DFT results

[r2SCAN] Ti₆BN₃ (space group P2₁/m): EFG tensor eigenvalue Vzz for B = 0.27 ×10²¹ V/m², ηQ(B) = 0.84, magnitude of CQ(B) = 0.262 MHz, highest nuclear quadrupole resonance frequency of boron = 0.145 MHz
[r²SCAN+rVV10] Y4GeTe2S (space group P2/m): theoretical VBM–CBM gap = 0.00 eV
[HSE06] Cd₃Hg₂STe₄ (space group R3m): effective mass of electrons = 0.06 m_0
[r2SCAN] ScPd₆Sb₂ (space group C2/m): real part of the dielectric function at 633 nm = -1.1, ε2 at 633 nm = 16
[r²SCAN+rVV10] Sn(110) (I4₁/amd)/Nb₄N₅(100) (I4/m) stack: work of separation W_sep = 1.41 J m⁻², shortest nearest-neighbor distance across the interface = 2.90 angstrom, contact potential difference Φ(Sn) − Φ(Nb₄N₅) = 1.39 eV
[r2SCAN] Ho2SiO4S (space group Pbcm): electronic dielectric constant = 4.30, ionic dielectric constant = 11.4, RI = 2.07, birefringence = 0.039, sub-bandgap reflectance = 0.122, electronic contribution to the polarizability = 13.7 Å³ per formula unit
[PBEsol] Cd5S4Se (space group I-4): volume per atom = 25.3 Å3/atom
[r²SCAN+rVV10 shifted to the HSE06 gap] Cs₂KSnBr₆ (space group I4/m): refractive index for 589 nm light polarised normal to the c axis = 1.91, refractive index along the c axis at 589 nm = 1.87
[rev-vdW-DF2] orthorhombic LaInO₃: theoretical VBM–CBM gap = 2.83 eV
[HSE06] D03 Fe₃Si, -1.5% uniaxial strain along [111]: net magnetic moment μ = 2.02 Bohr magnetons per atom; vs experimental value: unstrained Fe3Si (Fm-3m): net moment = 1.2 μB/atom (roughly)
[r2SCAN] Fe₂Pd₄Au₃ (space group C2/m): volume per atom = 15.3 Å3/atom
[r2SCAN] LiRhTiO₄ (space group Imma): EFG tensor eigenvalue Vzz for Ti = 1.82 ×10²¹ V/m², ηQ(Ti) = 0.52, magnitude of CQ(Ti) = 10.9 MHz, highest nuclear quadrupole resonance frequency of titanium = 2.27 MHz
[r²SCAN+rVV10] NdGdH₂Cl₄ (space group P-6m2) (remark: 4f levels left out): energy above the convex hull = 4 meV per atom, theoretical density = 4.46 g/cm3, M_tot (excl. Nd 4f) = 0.00 μB per formula unit
[r2SCAN] ScUS₃ (space group Cmcm): largest site-resolved magnetic moment = 2.44 μB, Js = 0.00 T, lowest energy among non-FM spin configurations, referenced to FM = -16 meV per magnetic atom
[r2SCAN] MgMn₄P₂ (space group Cmmm): EFG tensor eigenvalue Vzz for Mg = -1.59 ×10²¹ V/m², ηQ(Mg) = 0.03, magnitude of CQ(Mg) = 7.66 MHz, highest nuclear quadrupole resonance frequency of magnesium = 2.30 MHz, EFG tensor eigenvalue Vzz for P = 5.31 ×10²¹ V/m², ηQ(P) = 0.01
[r²SCAN with spin–orbit coupling] In₂O₃ (space group Pnma) (remark: The undoped crystal's own electrons and holes change the coefficient by 10 μV/K or more up to 10¹⁸ per cm³ at 600 K and up to 10¹⁹ at 900 K, and the second set's often at heavier doping and lower temperature too. Those values, of which some even have their sign reversed, hang on the gap, and on giving electrons and holes the same relaxation time. r2SCAN usually makes a gap too narrow. HSE06 gives these bands a gap of 1.68 eV): conductivity-to-relaxation-time ratio (undoped, a direction, 600 K) = 0.0025 ×10¹⁸ per Ω m s, conductivity-to-relaxation-time ratio (undoped, a direction, 900 K) = 0.092 ×10¹⁸ per Ω m s, b-axis electrical conductivity per relaxation time σ/τ of the undoped material at 600 K = 0.0022 ×10¹⁸ per Ω m s, b-axis electrical conductivity per relaxation time σ/τ of the undoped material at 900 K = 0.083 ×10¹⁸ per Ω m s, undoped conductivity σ along lattice vector c divided by scattering time τ at 600 K = 0.0021 ×10¹⁸ per Ω m s, undoped conductivity σ along lattice vector c divided by scattering time τ at 900 K = 0.078 ×10¹⁸ per Ω m s